Calculated properties

Calculations on the Rh-Pt-Zn-Ga compound Rh₄PtZn₂Ga (#123) with DFT-r2SCAN yield a field gradient Vzz (Rh) of 1.48 ×10²¹ V/m², a field gradient Vzz (Ga) of -0.62 ×10²¹ V/m², a field gradient's asymmetry (Ga) of 0.00, a quadrupole coupling size (Ga) of 2.58 MHz and a highest NQR line (Ga) of 1.29 MHz.

Calculations on strontium titanium tantalum oxide (Sr₃TiTaO₇) (#44) with r²SCAN+U yield a site moments (Ti) of 0.44 μB.

Calculations on FeAlO(PO₄) (#14) with r²SCAN+U yield a largest spin moment within a sphere of 3.41 μB, a mean spin splitting in the top 1 eV of filled states of 0.003 eV, a mean spin splitting in the bottom 1 eV of empty states of 0.003 eV and a best other order less best altermagnet of 0.0 meV per magnetic atom.

With DFT-HSE06, we obtain for zinc aluminum selenide (#121) a calculated band gap of 3.09 eV. Experimentally, ZnAl2Se4 (I-4) has a band gap of 3.52 eV (at 13 K, by optical spectroscopy, on a single crystal).